## ZnTe (P6422)
DFT-LDA results
lowest optical-branch frequency at the BZ center (negative for an imaginary mode): 45.79 1/cm

## YPd2 (Cmcm)
r²SCAN results
NN Y–Pd separation: 2.83 Å

## BaCeV2O8 (P-3m1)
r²SCAN results
splitting of the top two valence bands: 0.06 eV

## Zr3FeN (Cmcm)
r²SCAN results
average Bader volume of Zr: 15.5 Å3
average Bader volume of Fe: 22.9 Å3
average Bader volume of N: 12.5 Å3

## VFe3Ni12 (P4/mmm)
r²SCAN results
N(E_F): 0.58 per eV per atom

## PbPdTeO6 (P-31c)
r2SCAN shifted to the HSE06 gap results
n_⊥c (λ = 589 nm): 2.66
refractive index n in the crystallographic c direction at λ = 589 nm: 2.52

## LaPdZn (Pnma)
r²SCAN results
cell volume per atom: 21.5 Å³ per atom

## Ni2MnGa (Fm-3m)
vdW-DF-cx results
formation energy per atom: -0.28 eV atom⁻¹
lab value: formation enthalpy = -119.2 kJ/mol (298 K, direct reaction calorimetry)

## PtPdCo4 (F-43m)
r2SCAN+rVV10 results
near-Fermi-level density of states (DOS, window half-width ≈ 0.4 eV): 0.933 states/eV per atom
degree of spin polarisation around E_F: -71.56 %
maximum site-projected spin moment: 2.083 Bohr magnetons

## BeAg2TiO4 (I-42m)
DD-RSH-CAM results
theoretical VBM–CBM gap: 3.83 eV

## La2Pd2Sn (P4/mbm)
r²SCAN results
shear modulus: 29.3 GPa
E-modulus: 78.2 GPa
Poisson coefficient: 0.34
crystallographic density D_x: 8.17 g cm⁻³
bulk modulus of elasticity: 79.4 GPa
universal anisotropy index (5G_V/G_R + K_V/K_R − 6): 0.18

## La2Y4Sn3O2 (I4/mmm)
r²SCAN results
worst-axis ρ_0λ: 66.9 ×10⁻¹⁶ Ω m²
charge-current spin polarization P_j: 25 %